crystal; symmetry; system; functional; remark; result; observed
Be1 Te2 Zn1; Pmn21; Zn monovacancy (V_Zn), in the growth that favours it most; r2SCAN+rVV10 with HSE06 band edges; further charges may be stable; energy of defect formation with the Fermi level at the gap centre -0.02 eV; -
Ni5 U1; F-43m; +2% biaxial strain in the (001) plane; r2SCAN; -; "elastic strain energy 8.151 meV atom⁻¹; average in-plane stress (σ_xx + σ_yy)/2 (tensile > 0) 5.113 GPa"; -
Bi2NiO5; P-1; -; r2SCAN+U+rVV10; -; "maximum atomic magnetic moment μ_max 1.67 μB; volume magnetization μ_0M 0.00 T; energy gain of the FM state over the most stable alternative spin configuration -1 meV per magnetic atom"; -
S3 Ti1; P21/m; at 600 K; r2SCAN+rVV10; -; "lattice contribution to the thermal conductivity 3.9 W m-1 K-1; k_L (no isotope scattering) 3.9 W m-1 K-1; lattice thermal conductivity κ_L for 100 nm grains 3.1 W m-1 K-1; lattice heat diffusivity 1.8 mm²/s; volumetric heat capacity at constant volume 2.15 MJ/(m³ K); anharmonic linewidth/frequency (heat-capacity-weighted, %) 5.9"; -
Ba1 Li2 Mn1 O8 V2; P-3; -; r2SCAN+U; -; "mean onsite force constant of the lithium atoms 69 N/m; mean onsite force constant of the barium atoms 90 N/m; mean onsite force constant of the manganese atoms 131 N/m; mean onsite force constant of the vanadium atoms 806 N/m; mean onsite force constant of the oxygen atoms 229 N/m"; -
Ga1 O3 Ti1; C2/m; -; r2SCAN; -; "maximum atomic magnetic moment μ_max 0.67 μB; volume magnetization μ_0M 0.00 T; energy gain of the FM state over the most stable alternative spin configuration -3 meV per magnetic atom"; -
In6 La1 Sr1; Pmm2; -; r2SCAN; -; "⟨V_Bader⟩(Sr) 20.8 Å3; ⟨V_Bader⟩(La) 26.1 Å3; ⟨V_Bader⟩(In) 29.7 Å3"; -
Au2 Mn1 Zn1; Fm-3m; (110) surface plane, 4.4 Å film; optPBE-vdW; doubtful; spin polarization P close to the Fermi level -34.80 %; -
Au1 Cs1; Fm-3m; -; HSE06; -; calculated lowest direct bandgap 2.646 eV; -
Hf4NSe5; C2/m; -; r2SCAN; -; "imaginary dielectric function ε_2 (interband only) at 3 eV 8.7; imaginary dielectric function ε_2 (interband only) at 5 eV 7.4"; -
La4 Pd1 Ru1; C2/c; -; r2SCAN; -; "magnitude of C_Q(Pd) 75.6 MHz; highest nuclear quadrupole resonance frequency of palladium 20.4 MHz"; -
Pb1 S2 Ta1; P63/mmc; -; r2SCAN; metallic, and in good metals electrons carry most of the heat; "Pugh ratio (K/G) 2.75; longitudinal sound velocity 3.67 km s⁻¹; transverse sound velocity 1.82 km s⁻¹; mean sound velocity v_m 2.04 km s⁻¹; Debye temperature θ_D 217 K; minimal lattice thermal conductivity (k_min) 0.52 W m-1 K-1"; Debye temperature 120 K (single crystal, calorimetric, low-temperature heat capacity)